Computed values

formula & space group & system & experimental value & method & remark & result \\
\hline
monoclinic ZnMg$_{2}$N$_{2}$ & #12 & conduction-band electrons & - & HSE06+SOC & - & thermoelectric power (TEP) at 900 K with doping of 1e+18 per cubic centimetre -455 μV/K; thermoelectric power (TEP) at 900 K with doping of 1e+19 per cubic centimetre -262 μV/K; thermoelectric power (TEP) at 900 K with doping of 1e+20 per cubic centimetre -102 μV/K \\
rhombohedral Al$_{3}$Pt$_{4}$La & #166 & +0.75% (11-20) biaxial strain & - & r²SCAN & - & lattice parameter c 27.12 angstrom; density ρ 11.62 g/cm³; mean nearest-neighbor separation 2.619 angstrom; shortest Al nearest-neighbour distance 2.515 angstrom; maximum distance from Al to its first-shell neighbors 2.729 angstrom; (11-20) out-of-plane strain -0.642 % \\
Heusler GaVCo$_{2}$ & - & - & - & r²SCAN & - & site-resolved magnetic moment (Co) 1.12 μB \\
Cr2Rh8Pt & C2/m & - & - & r²SCAN & - & product of resistivity and electron mean free path along the least favourable axis 12.3 ×10⁻¹⁶ Ω m² \\
hexagonal Ga$_{3}$RuCa$_{2}$ & #194 & - & - & r²SCAN & - & G 47.9 GPa; Young's modulus of elasticity 118 GPa; Poisson coefficient 0.23; density ρ 5.64 g/cm³; bulk modulus 72.2 GPa; universal elastic anisotropy (A$_{U}$) 0.25 \\
rhombohedral NiF$_{3}$ & #148 & - & - & r²SCAN+U & - & elastic constant C$_{11}$ 101 GPa; elastic constant C$_{12}$ 5.0 GPa; elastic constant C$_{13}$ 49.7 GPa; elastic constant C$_{33}$ 141 GPa; elastic constant C$_{44}$ 68.1 GPa; elastic constant C$_{14}$ -27.0 GPa \\
LiNiPt2 & Cmmm & - & - & r²SCAN & - & net spin moment 0.00 μB per atom \\
cubic Ca$_{4}$Al$_{6}$O$_{16}$S & - & - & - & r²SCAN shifted to the HSE06 gap & - & E$_{onset}$ (direct absorption, α = 10/μm) 7.77 eV; direct absorption coefficient at 589 nm 0.00 per μm; ideal solar conversion efficiency of a 0.5 micron thick PV cell without phonon-assisted absorption 0.0 % \\
monoclinic BiYSe$_{3}$ & #11 & Bi interstitial (Bi$_{i}$) & - & HSE & further charges may be stable & (3+/+) level relative to the valence band maximum 1.37 eV; (3+/+) level's depth below the conduction band minimum 0.54 eV \\
monoclinic PbSnGe$_{4}$S$_{2}$Te$_{4}$ & #8 & - & - & sX-LDA & doubtful: it includes the strain energy of another functional's geometry & ΔH$_{mix}$ relative to SnGe$_{2}$STe$_{2}$ (P3m1) and PbGe$_{2}$STe$_{2}$ (P3m1) -1.727 meV per atom \\
rhombohedral KAsF$_{6}$ & #148 & +1.5% strain applied along the [0001] axis & unstrained KAsF6 (R-3): highest zone-centre phonon 703 cm⁻¹ (powder, infrared absorption) & GGA-PBEsol & without LO-TO splitting & ω$_{max}$(Γ) 655 cm^-1 \\
monoclinic BiKIF$_{3}$ & #12 & - & - & HSE & - & theoretical smallest valence-to-conduction band separation at the same k-point 4.02 eV; theoretical energy gap including spin-orbit interaction 2.99 eV; theoretical direct gap E$_{g}$,dir with spin-orbit coupling included 3.13 eV \\
monoclinic TaOBrCl$_{2}$ & #12 & - & - & r²SCAN+rVV10 shifted to the HSE06 gap & - & E$_{onset}$ (direct absorption, α = 1/μm) 3.79 eV; theoretical absorption onset relative to the band gap 0.00 eV; E$_{onset}$ (direct absorption, α = 10/μm) 3.97 eV; direct absorption coefficient at 589 nm 0.00 per μm; ideal solar conversion efficiency of a 0.5 micron thick PV cell without phonon-assisted absorption 0.3 % \\
Pb2MnI6 & P-31m & - & - & r²SCAN+U+rVV10 & - & Bader partial charge averaged over Pb sites 0.99 e; Bader partial charge averaged over Mn sites 1.22 e; Bader partial charge averaged over I sites -0.53 e \\
rhombohedral RhGaF$_{6}$(01-12) surface & #148 & F termination above 2 F, from the bulk band edges & - & r²SCAN & - & conduction band minimum below the vacuum level 6.78 eV \\
monoclinic Ba$_{6}$PoSe$_{5}$ & #12 & - & - & r²SCAN+rVV10 & - & avg. Bader vol. (Ba) 28.9 Å³; avg. Bader vol. (Po) 55.3 Å³; avg. Bader vol. (Se) 44.5 Å³ \\